Calculated properties

CsTlI4 [P21/c] was studied in r²SCAN+rVV10 (remark: without LO-TO splitting), where its ω_max(Γ) equals 163 cm⁻¹.
ordered In0.125Ga0.875As [F-43m] was studied in r2SCAN (remark: without LO-TO splitting), where its ω_max(Γ) equals 258 cm⁻¹.
Within r2SCAN, alpha-NaFeO2-type SrHfN2 [R-3m] (remark: without LO-TO splitting) is found to have an ω_max(Γ) of 619 cm⁻¹.
Within HSE06, Y2AsTe [R-3m] (remark: without LO-TO splitting) is found to have an ω_max(Γ) of 212 cm⁻¹.
C14H8ClNO2 [P212121] (at 3 GPa) was studied in MACE-MPA-0+D3(BJ) (machine-learned potential) (remark: doubtful: it relaxed to a cell whose proportions differ from the given one's by over 8%; without LO-TO splitting), where its ω_max(Γ) equals 3190 cm⁻¹.
Within r2SCAN, BiSbO4 [Cm] (remark: without LO-TO splitting) is found to have an ω_max(Γ) of 794 cm⁻¹. In experiments on BiSbO4 (C2/c), the highest zone-centre phonon is 783 cm⁻¹ (powder, Raman).
Sm3SbO7 [Cmcm] was studied in r2SCAN (remark: without LO-TO splitting), where its ω_max(Γ) equals 757 cm⁻¹.
MgYIr2Ga2 [P-3m1] was studied in r2SCAN (remark: without LO-TO splitting), where its ω_max(Γ) equals 305 cm⁻¹.
Within r2SCAN, InAsS4 [I-4] (remark: without LO-TO splitting) is found to have an ω_max(Γ) of 409 cm⁻¹.
Cu4SnPbSe6 [Cm] was studied in r2SCAN (remark: without LO-TO splitting), where its ω_max(Γ) equals 216 cm⁻¹.
Within r2SCAN, SrSbF5 [Pbcm] (remark: without LO-TO splitting) is found to have an ω_max(Γ) of 541 cm⁻¹.
Within r2SCAN, CaLaAgS3 [Cmcm] (remark: has imaginary modes; without LO-TO splitting) is found to have an ω_max(Γ) of 285 cm⁻¹.
Within PET-OMat-S (machine-learned potential), NbTaGe [I4/mmm] (remark: without LO-TO splitting) is found to have an ω_max(Γ) of 243 cm⁻¹.
Within r2SCAN, PtS2 [Fd-3m] (remark: without LO-TO splitting) is found to have an ω_max(Γ) of 353 cm⁻¹. In experiments on PtS2 (P-3m1), the highest zone-centre phonon is 343 cm⁻¹ (film, Raman).
beta-hafnium molybdate [C2/c] (+3% uniaxial strain along [100]) was studied in HSE06 (remark: without LO-TO splitting), where its ω_max(Γ) equals 1068 cm⁻¹.
Within PBEsol, Ti4Mo3Pt [Pmmm] (remark: without LO-TO splitting) is found to have an ω_max(Γ) of 276 cm⁻¹.
Within r2SCAN, gamma-magnesium orthogermanate (+3.6% uniaxial strain along [001]) (remark: without LO-TO splitting) is found to have an ω_max(Γ) of 754 cm⁻¹. As measured, unstrained Mg2GeO4 (Fd-3m) has a highest zone-centre phonon of 777 cm⁻¹ (powder, Raman).
Within PBEsol, Hf4PtPd [P4/mmm] (remark: without LO-TO splitting) is found to have an ω_max(Γ) of 175 cm⁻¹.
ordered In0.4Al0.6As [C2] was studied in r²SCANh (remark: without LO-TO splitting), where its ω_max(Γ) equals 356 cm⁻¹.
In5N2PAs2 [R3m] was studied in PET-MAD-S 1.6 (machine-learned potential) (remark: without LO-TO splitting), where its ω_max(Γ) equals 535 cm⁻¹.
Within r²SCAN+rVV10, Hg3HfSe2Cl6 [P21/c] (remark: without LO-TO splitting) is found to have an ω_max(Γ) of 332 cm⁻¹.
AgAlCl3Br [P1] was studied in LDA (remark: without LO-TO splitting), where its ω_max(Γ) equals 481 cm⁻¹.
Within r2SCAN, Pt5Tl [Cmmm] (remark: without LO-TO splitting) is found to have an ω_max(Γ) of 168 cm⁻¹.
Within MACE-MPA-0 (machine-learned potential), TiPt4Al3 [I4/mmm] (remark: without LO-TO splitting) is found to have an ω_max(Γ) of 332 cm⁻¹.
β-Sn [I41/amd] (+1% uniaxial strain along [001]) was studied in PET-MAD-S 1.6 (machine-learned potential) (remark: without LO-TO splitting), where its ω_max(Γ) equals 116 cm⁻¹. Experiment gives Sn (β-Sn, I41/amd) a highest zone-centre phonon of 126.6 cm⁻¹ (Γ5 mode, zero-pressure value of fit to pressure data, Raman spectroscopy).
CaCuSb [P63/mmc] was studied in r2SCAN (remark: without LO-TO splitting), where its ω_max(Γ) equals 225 cm⁻¹.
K3Sm(PO4)2 [P21/m] was studied in r2SCAN (remark: has imaginary modes; without LO-TO splitting), where its ω_max(Γ) equals 1103 cm⁻¹.
Within HSE06, SrCa2LaIr [P4/mmm] (remark: without LO-TO splitting) is found to have an ω_max(Γ) of 198 cm⁻¹.
C10H10BaO8S2 [C2/c] was studied in r²SCAN+rVV10 (remark: without LO-TO splitting), where its ω_max(Γ) equals 3624 cm⁻¹.
C10H12As2 [P-1] was studied in r²SCAN+D3(BJ) (remark: without LO-TO splitting), where its ω_max(Γ) equals 3176 cm⁻¹.
inverse perovskite Ti3InN (+2% biaxial strain in the (001) plane) was studied in vdW-DF3-opt1 (remark: without LO-TO splitting), where its ω_max(Γ) equals 644 cm⁻¹.
Within PET-OMat-S (machine-learned potential), Ru2Ge3 [C2/c] (remark: without LO-TO splitting) is found to have an ω_max(Γ) of 306 cm⁻¹.